Compound	Space group	Case	Method	Remark	Result	expt.
LaAsO₄	I4₁/a, tetragonal	-	DFT-PBEsol	-	density 5.838 g/cm³; mean distance to the nearest neighbour 1.846 Å; lattice constant a 5.184 Å; lattice constant c 11.76 Å; mean distance from the La site to its 8 nearest neighbours 2.498 Å	a = 5.169 Å (X-ray diffraction)
Ca₂CoWO₆	P2₁/c, monoclinic	ferromagnetic (001) sheets with alternating magnetization	DFT-r2SCAN	-	density 5.984 g/cm³; mean distance to the nearest neighbour 2.023 Å	-
CuMn2S3	Ibam	-	DFT-r2SCAN	-	density 3.65 g/cm³; energy above competing phases 98 meV/atom; cohesive energy 3.95 eV/atom	-
CoRu	Pmma, orthorhombic	-	DFT-r2SCAN	-	density 10.95 g/cm³; energy above competing phases 183 meV/atom; cohesive energy 5.33 eV/atom; states at Fermi level 0.98 per eV per atom	-
KTaSe₃	P6₃/mmc, hexagonal	-	r²SCAN+rVV10	-	density 5.61 g/cm³; energy above competing phases 26 meV/atom; cohesive energy 4.55 eV/atom; states at Fermi level 0.32 per eV per atom	-
a-Ta₀.₇₆Ba₀.₁₅Ge₀.₀₉O₂.₂₃	-	-	r²SCAN+rVV10	a learned potential made the glass	density 7.044 g/cm³; Young's modulus 78.689 GPa; mean coordination of the cations 5.921; mean bond length 2.128 Å; formation energy -2.993 eV/atom	-
Cr₄AsP	P4/mmm, tetragonal	(1,1) superlattice	DFT-PBEsol	not the ground state	density 6.284 g/cm³; mean distance to the nearest neighbour 2.348 Å; lattice constant a 3.872 Å; lattice constant c 5.534 Å; mean distance from P to its 8 nearest neighbours 2.332 Å; mean distance from As to its 8 nearest neighbours 2.429 Å	-
K₃SrF₅	Cmc2₁, orthorhombic	-	DFT-r2SCAN	-	density 3.23 g/cm³; energy above competing phases 25 meV/atom; cohesive energy 4.31 eV/atom	-
InZr₃N₄	Pm-3m, cubic	-	DFT-r2SCAN	-	density 7.47 g/cm³; energy above competing phases 263 meV/atom; cohesive energy 6.15 eV/atom; states at Fermi level 0.30 per eV per atom	-
a-Ge₀.₄₅Sb₀.₂₅Te₀.₃	-	-	r²SCAN+rVV10	a learned potential made the glass	density 5.596 g/cm³; Young's modulus 35.048 GPa; mean coordination 3.223; mean bond length 2.672 Å; formation energy 0.104 eV/atom	-
LiGd4H3Br8	Pm	-	DFT-r2SCAN	-	density 5.64 g/cm³; energy above competing phases 38 meV/atom; cohesive energy 3.88 eV/atom	-
tetragonal Mo₅Si₃	-	-	DFT-r2SCAN	-	density 8.23 g/cm³; energy above competing phases -28 meV/atom; cohesive energy 5.67 eV/atom; states at Fermi level 0.50 per eV per atom	density 8.21 g/cm³ (tetragonal T1, from lattice constants, X-ray)
wurtzite MgTe	-	-	r²SCAN+rVV10	-	density 3.77 g/cm³; energy above competing phases -493 meV/atom; cohesive energy 3.19 eV/atom	density 3.85 g/cm³ (wurtzite); MgTe (phase not stated): cohesive energy 571 kJ/mol, or 2.96 eV per atom (heats of formation)
Nb₃ZrBi₂P₂	P3m1, trigonal	-	DFT-r2SCAN	-	density 8.717 g/cm³; mean distance to the nearest neighbour 2.611 Å; lattice constant a 3.769 Å; lattice constant c 13.16 Å; mean distance from the Nb site to its 3 nearest neighbours 2.471 Å	-
a-Ge₀.₃₂Te₀.₂₉Se₀.₃₉	-	-	r²SCAN+rVV10	a learned potential made the glass	density 4.72 g/cm³	-
Ga₃Al	Cmmm, orthorhombic	-	DFT-r2SCAN	elastically unstable	density 5.72 g/cm³	-
amorphous Fe81B14Si5	-	-	DFT-r2SCAN	a learned potential made the glass	density 7.26 g/cm³	-
TlHgBr3	Pm-3m	-	DFT-r2SCAN	-	density 6.319 g/cm³; mean distance to the nearest neighbour 2.996 Å; lattice constant a 5.533 Å; mean distance from the Tl site to its 12 nearest neighbours 3.913 Å	-
Rh6SnPb	Cm	-	DFT-r2SCAN	-	density 12.68 g/cm³; mean distance to the nearest neighbour 2.739 Å; lattice constant a 12.73 Å; lattice constant b 7.628 Å; lattice constant c 8.048 Å; β of the conventional cell 108.4 °	-
a-Ge₀.₁₁Si₀.₁₁As₀.₃Te₀.₄₈	-	-	r²SCAN+rVV10	a learned potential made the glass	density 4.94 g/cm³	-
Pt₄Ge	I4/mmm, tetragonal	-	DFT-r2SCAN	-	density 17.60 g/cm³; energy above competing phases 12 meV/atom; cohesive energy 5.57 eV/atom; states at Fermi level 0.47 per eV per atom	-
a-W₀.₇₇Si₀.₀₅N₀.₁₈	-	-	DFT-r2SCAN	a learned potential made the glass; some cells are partly ordered	density 16.6 g/cm³	-
GaAl₃N₄	Pmn2₁, orthorhombic	-	DFT-r2SCAN	-	density 4.03 g/cm³; energy above competing phases 2 meV/atom; cohesive energy 5.48 eV/atom	-
Ru₂Co	P-62m, hexagonal	-	DFT-r2SCAN	-	density 11.62 g/cm³; mean distance to the nearest neighbour 2.563 Å; lattice constant a 4.561 Å; lattice constant c 4.141 Å; mean distance from the Co site to its 12 nearest neighbours 2.595 Å	-